Sc3Pd2Al3Si (P-62m) | HSE06 hybrid DFT | formation energy: -0.8 eV/atom
LaFeGaAl2 (P4/mmm, No. 123) | r2SCAN meta-GGA | formation energy: -0.4 eV/atom
Sr2CoRuO6 (C2/m, No. 12) | r2SCAN+U | formation energy: -2.1 eV/atom
TaCo2 (Cmmm) | r2SCAN meta-GGA | formation energy: -0.1 eV/atom
FeNiSi (Pnma), no spin | r2SCAN meta-GGA | formation energy: -0.2 eV/atom
(YxDy1−x)2O3 (x = 0.25) (Ia-3, No. 206), random solid solution | r2SCAN meta-GGA | formation energy: -3.9 eV/atom
BaGeF (R-3m, No. 166) | vdW-DF-cx (remark: doubtful: it includes the strain energy of another functional's geometry) | formation energy: -2.3 eV/atom
Y2Ir5GeB2 (P4/mbm, No. 127) | r2SCAN meta-GGA | formation energy: -0.7 eV/atom
CdCuTiSe4 (I-4, No. 82) | DFT (PBEsol) | formation energy: -0.5 eV/atom
In3PS3 (Pmn21) | r2SCAN+rVV10 | formation energy: -0.6 eV/atom
X2-Y2SiO5 (C2/c) | HSE06 hybrid DFT | formation energy: -3.5 eV/atom [observed: formation enthalpy -2868 kJ/mol, or -3.716 eV/atom (high-temperature drop solution calorimetry)]
NaTl2ScF6 (Fm-3m, No. 225) | r2SCAN meta-GGA | formation energy: -3.1 eV/atom
CdBe2S2Se (C222) | r2SCAN meta-GGA | formation energy: -0.7 eV/atom
Zn3HgS3Se (Amm2, No. 38) | DFT (PBEsol) | formation energy: -0.6 eV/atom
TaNbMo (Fmm2, No. 42) | r2SCAN+rVV10 | formation energy: -0.1 eV/atom
CrZrWN3 (P3m1, No. 156) | r2SCAN meta-GGA | formation energy: -0.7 eV/atom
CuTiTeO6 (C2/c, No. 15) | r2SCAN meta-GGA | formation energy: -1.7 eV/atom
NbSb2 (Immm) | HSE06 hybrid DFT | formation energy: 0.3 eV/atom
NaSrBeF5 (C2/c, No. 15) | r2SCAN meta-GGA | formation energy: -3.6 eV/atom
SrLa5Zn6 (Cmmm, No. 65) | r2SCAN meta-GGA | formation energy: -0.3 eV/atom
Pt2Cu3Ag2 (R3m) | SOGGA11 (remark: doubtful: it includes the strain energy of another functional's geometry) | formation energy: 0.0 eV/atom
NbxNi1−xB (x = 0.5) (Cmcm, No. 63), random solid solution | r2SCAN meta-GGA (remark: The cell didn't keep the structure that is given, since its atoms lie 0.28 Å (rms) from their sites, so its values are those of a distorted form) | formation energy: -0.4 eV/atom
Ba2MgB2S6 (C2/m, No. 12) | r2SCAN meta-GGA | formation energy: -1.5 eV/atom
CeU4O10 (I4/mmm) | r2SCAN+U | formation energy: -3.7 eV/atom